Simulation summary

Ca2Mn2O7 (space group P-1, triclinic)
functional: r2SCAN+U
calculated smallest direct gap: 1.70 eV

C20H24N4O8 (space group P-1, triclinic)
functional: HSE06
calculated smallest direct gap: 2.83 eV
calculated electronic band gap Eg with SOC included: 2.66 eV

C18H10Cl2O2S2 (space group P-1, triclinic)
functional: HSE06
calculated smallest direct gap: 2.01 eV
calculated electronic band gap Eg with SOC included: 1.99 eV
measured: optical gap = 2.08 eV (295 K, optical spectroscopy)

KBaB5O9 (space group P2_1/c, monoclinic), using the r²SCAN-relaxed structure
functional: r2SCAN0
calculated smallest direct gap: 7.82 eV

AgVO3 (space group P21/m)
functional: HSE06
calculated smallest direct gap: 3.24 eV
calculated electronic band gap Eg with SOC included: 2.87 eV

(As4S5)(S8)3 (space group P1, triclinic)
functional: HSE06
calculated smallest direct gap: 3.36 eV

NaAgZn2Br6 (space group C2/c, monoclinic)
functional: HSE06
calculated smallest direct gap: 3.58 eV
calculated electronic band gap Eg with SOC included: 3.46 eV

ordered Hf0.75Zr0.25O2 (space group P1, triclinic)
functional: GW (G0W0@r2SCAN)
calculated smallest direct gap: 6.48 eV
Z factor at the valence band edge: 0.77
Z factor at the conduction band edge: 0.82
calculated electronic band gap Eg with SOC included: 6.17 eV
calculated minimum direct band gap with spin-orbit coupling: 6.46 eV

K2Cr2PuS6 (space group C2/m, monoclinic)
functional: HSE06
calculated smallest direct gap: 2.32 eV

BaMo(PO4)2 (space group C2/m)
functional: HSE06
calculated smallest direct gap: 1.92 eV

CsCuS4 (space group P-1, triclinic)
functional: r2SCAN+rVV10
calculated smallest direct gap: 1.36 eV

ordered SbTe0.5S2.5 (space group Cmcm, orthorhombic)
functional: HSE06
calculated smallest direct gap: 0.82 eV
calculated electronic band gap Eg with SOC included: 0.67 eV
calculated minimum direct band gap with spin-orbit coupling: 0.81 eV

CaMnSiO5 (space group C2/c, monoclinic)
functional: B3LYP
calculated smallest direct gap: 3.64 eV
crystal density: 3.80 g/cm³
E_compound − E_competing phases: 32 meV per atom

Ba2Zn11Mn2As2Te6Se6 (space group P2221)
functional: HSE06
calculated smallest direct gap: 1.40 eV
calculated electronic band gap Eg with SOC included: 1.32 eV